r2SCAN+rVV10 run on K₄YNp₃Se₈ [R3̄m, No. 166] finished: net magnetization = 0.29 T
DFT-r2SCAN run on ZrTiRh₄Zn₂ [P4/mmm, No. 123] finished: zirconium 4d occupation number per atom = 3.0, EF-referenced center of mass of the occupied Zr 4d partial DOS = -3.29 eV, titanium 3d occupation number per atom = 2.7, EF-referenced center of mass of the occupied Ti 3d partial DOS = -2.84 eV, rhodium 4d occupation number per atom = 8.5, EF-referenced center of mass of the occupied Rh 4d partial DOS = -3.03 eV
DFT-HSE06 run on 2H-niobium disulphide finished: theoretical energy band gap = 0.5 eV [lab value: band gap 0 eV (a metal, no gap)]
DFT-r2SCAN run on Fe₈Os₈Al₂₈Si₃ [P2, No. 3] finished: density = 7.46 g/cc, energy relative to competing phases = 72 meV/atom, cohesive energy = 5.00 eV atom⁻¹, density of states at the Fermi energy = 0.03 per eV per atom